{"formula": "NbSrSe3", "sg": "Pnma", "xc": "r2SCAN+rVV10", "V/N [A^3/atom]": 24.8}
{"formula": "carbon", "sg": "C2/m", "case": "uniaxial strain ε = -1% along [100]", "xc": "MEAM (force field)", "remark": "doubtful: it relaxed to a cell whose proportions differ from the given one's by over 8%", "V/N [A^3/atom]": 6.0, "experimental value": "unstrained C (Fd-3m): volume = 5.67 Å³/atom (diffraction)"}
{"formula": "HfScB4", "sg": "P6/mmm", "xc": "GGA-PBEsol", "V/N [A^3/atom]": 9.8}
{"formula": "CF2OS", "sg": "P21/c", "xc": "vdW-DF2", "V/N [A^3/atom]": 15.2}
{"formula": "BeZnSeTe", "sg": "Pmm2", "case": "+1.2% uniaxial strain along [001]", "xc": "PET-MAD-S 1.6 (machine-learned potential)", "V/N [A^3/atom]": 22.7}
{"formula": "NbCoSr3O7", "sg": "I41cd", "xc": "r2SCAN+U", "V/N [A^3/atom]": 13.5}
{"formula": "Ni2Cu", "sg": "P2/m", "xc": "MACE-MPA-0 (machine-learned potential)", "V/N [A^3/atom]": 11.2}
{"formula": "Sr2NaKCl6", "sg": "R3", "case": "uniaxial strain ε = +0.75% along [11-20]", "xc": "PET-OMat-S+D3(BJ) (machine-learned potential)", "V/N [A^3/atom]": 30.7}